{"formula": "C10H4F5O2 (P-1, Z = 2, 203 K, diffraction)", "source": "lab-measured", "volume of the conventional unit cell [Å³]": 485}
{"formula": "TmIn3 (Pm-3m, Z = 1, diffraction)", "source": "lab-measured", "volume of the conventional unit cell [Å³]": 88}
{"formula": "Na7In3Se8 (P-1, Z = 2, diffraction)", "source": "lab-measured", "volume of the conventional unit cell [Å³]": 951}
{"formula": "HoNiSn (Pnma, 12 atoms per cell, X-ray powder diffraction)", "source": "lab-measured", "volume of the conventional unit cell [Å³]": 240}
{"formula": "Tl2Ba2Ca3Cu4O12 (I4/mmm, 46 atoms per cell)", "source": "lab-measured", "volume of the conventional unit cell [Å³]": 626}
{"formula": "Sb4Pb4S11 (Pbam, Z = 2, diffraction)", "source": "lab-measured", "volume of the conventional unit cell [Å³]": 950}
{"formula": "Ba2DyNbO6 (Fm-3m, 40 atoms per cell)", "source": "lab-measured", "volume of the conventional unit cell [Å³]": 604}
{"formula": "Y4MnGa6Ge6 (Im-3m, 34 atoms per cell, 100 K, diffraction)", "source": "lab-measured", "volume of the conventional unit cell [Å³]": 625}